First-principles data

compound & space group & case & functional & remark & result & observed \\
\hline
Cr$_{23}$C$_{6}$ & No. 225 & - & hybrid DFT (HSE06) & - & magnetic moment per atom 0.14 Bohr magnetons per atom & - \\
BaPtAs & P-6m2 & - & r2SCAN+rVV10 & - & theoretical E$_{g}$^SOC 0.00 eV & - \\
Pt$_{2}$PdGa & No. 69 & - & DFT (r2SCAN) & - & ε$_{1}$ at 633 nm -2.1; imaginary part of the dielectric constant at a wavelength of 633 nm 38 & - \\
MoMn3As3 & C2/m & - & r2SCAN+rVV10 & - & atomic volume 16.3 Å^3/atom & - \\
Pr$_{2}$MgFeO$_{6}$ & No. 12 & - & DFT (r2SCAN) & - & atomic volume 11.8 Å^3/atom & - \\
Ba2CaGa2P4 & C2/m & holes & HSE06 + SOC & - & thermopower S with 1e+18 carriers/cm³ at 300 K 620 μV K⁻¹; thermopower S with 1e+19 carriers/cm³ at 300 K 422 μV K⁻¹; thermopower S with 1e+20 carriers/cm³ at 300 K 230 μV K⁻¹; thermopower S with 1e+21 carriers/cm³ at 300 K 59 μV K⁻¹ & - \\
CrB on In2AsP(001) & - & - & r2SCAN with HSE06 band edges & this method failed its lab check & n-type Schottky barrier height 0.00 eV; p-type Schottky barrier height 0.75 eV & - \\
BaRuZn$_{2}$Ga & No. 123 & (110) slab, terminated by a half-occupied layer of Zn, with BaRuGa beneath & DFT (r2SCAN) & - & surface energy γ 1.05 J m⁻² & - \\
MgPd$_{2}$Ga & No. 63 & - & DFT (r2SCAN) & - & ρλ figure of merit along the worst transport axis 9.66 ×10⁻¹⁶ Ω m² & - \\
RbPaVO$_{5}$ & No. 15 & - & r2SCAN shifted to the HSE06 gap & - & theoretical absorption onset relative to the band gap 0.12 eV; lowest photon energy with direct absorption coefficient α$_{dir}$ ≥ 10 μm⁻¹ 2.42 eV; α$_{direct}$ at λ = 589 nm 0.00 per μm; photovoltaic efficiency limit of a 0.5 μm film from direct optical transitions 14.4 % & - \\
BaZrSe3 & Pm-3m & - & r2SCAN+rVV10 & - & mean Bader basin volume V$_{Bader}$ of Ba 29.6 Å^3; mean Bader basin volume V$_{Bader}$ of Zr 12.8 Å^3; mean Bader basin volume V$_{Bader}$ of Se 33.8 Å^3 & - \\
WFe$_{2}$Al & No. 123 & (110) slab, 4.0 Å film & optB86b-vdW & - & mean density of states in a window of roughly ±0.2 eV centred on E$_{F}$ 1.387 states/eV per atom; spin polarisation of the electronic states near the Fermi level -37.51 %; largest atomic spin magnetic moment 0.995 μ_B & - \\
NiRu$_{2}$B$_{2}$ & No. 127 & - & DFT (r2SCAN) & - & elastic modulus c$_{11}$ 471 GPa; elastic modulus c$_{12}$ 268 GPa; elastic modulus c$_{13}$ 245 GPa; elastic modulus c$_{33}$ 520 GPa; elastic modulus c$_{44}$ 156 GPa; elastic modulus c$_{66}$ 168 GPa & - \\
Pd$_{4}$AgGa & No. 65 & - & DFT (r2SCAN) & - & elastic modulus c$_{44}$ 75.2 GPa; elastic modulus c$_{55}$ 40.9 GPa; elastic modulus c$_{66}$ 77.2 GPa & - \\
bilayer with PtTeS on top of MoSeS & - & - & r2SCAN+rVV10 & - & interlayer binding energy per unit area 16.5 meV/Å^2; interlayer distance d 3.25 Å; interface dipole Δ 0.114 eV & - \\
K4SiO4 & P21/c & - & DFT (r2SCAN) & - & NN Si–O separation 1.64 Å; NN K–O separation 2.56 Å & - \\
NaBiO$_{3}$ & No. 62 & - & r2SCAN+rVV10 & - & incompressibility 107 GPa & - \\
Ti$_{4}$CN$_{2}$ & No. 63 & - & DFT (r2SCAN) & - & elastic modulus c$_{44}$ 131 GPa; elastic modulus c$_{55}$ 138 GPa; elastic modulus c$_{66}$ 192 GPa & - \\
SrSiN$_{2}$ & No. 15 & - & DFT (r2SCAN) & - & theoretical smallest direct gap 2.83 eV & SrSiN2 (P21/c): band gap 4.2 eV (powder, diffuse reflectance) \\
InTiIrO$_{6}$ & No. 102 & - & DFT (r2SCAN) & - & magnetic moment per atom 0.00 Bohr magnetons per atom & - \\
RaGa$_{2}$I$_{6}$ & No. 146 & - & r2SCAN+rVV10 & - & atomic volume 44.4 Å^3/atom & - \\
Zr10Ga3Sb3 & P-62m & - & DFT (r2SCAN) & - & magnetic moment per atom 0.00 Bohr magnetons per atom & - \\
RbNa$_{2}$BO$_{3}$ & No. 59 & Pr on the Na site & hybrid DFT (HSE06) & further charges may be stable; 4f levels left out & E(+/2+) - E$_{VBM}$ 3.66 eV; E$_{CBM}$ - E(+/2+) 1.19 eV; E(0/+) - E$_{VBM}$ 4.69 eV & - \\
LaCu8Zn4 & I4/mmm & - & DFT (r2SCAN) & - & 3d-projected electron count per Zn site in the occupied bands 10; occupied Zn 3d band center relative to the Fermi level -7.65 eV & - \\